Calculated properties

Measurements on BaSnO3 (Pm-3m) find a shear modulus of 99.9 GPa (ceramic, 298 K, 95% dense) and a Young's modulus of 244 GPa (powder, ultrasonic pulse-echo). r²SCAN predicts that cubic BaSnO3 in Pm-3m has an elastic shear modulus of 103 GPa and an elastic modulus of 253 GPa.
r²SCAN predicts that Ba2Zn3As2O2 in I4/mmm has an elastic shear modulus of 43 GPa and an elastic modulus of 108 GPa.
r²SCAN predicts that RbTa(BO3)2 in R-3c has an elastic shear modulus of 38 GPa and an elastic modulus of 94 GPa.
r²SCAN predicts that HoAu3 in I4/mmm (no spin) has an elastic shear modulus of 24.7 GPa and an elastic modulus of 69.1 GPa.
r2SCAN+U gives FeCrO2(OH)2 in Pm an elastic shear modulus of 102 GPa and an elastic modulus of 252 GPa.
r²SCAN predicts that LiNO3 in R-3c has an elastic shear modulus of 31.1 GPa and an elastic modulus of 76 GPa.
r²SCAN predicts that double perovskite Ba2GdRuO6 has an elastic shear modulus of 74 GPa and an elastic modulus of 190 GPa.
r²SCAN gives PtAu2Zn2 in I4/mmm (no spin) an elastic shear modulus of 39 GPa and an elastic modulus of 109 GPa.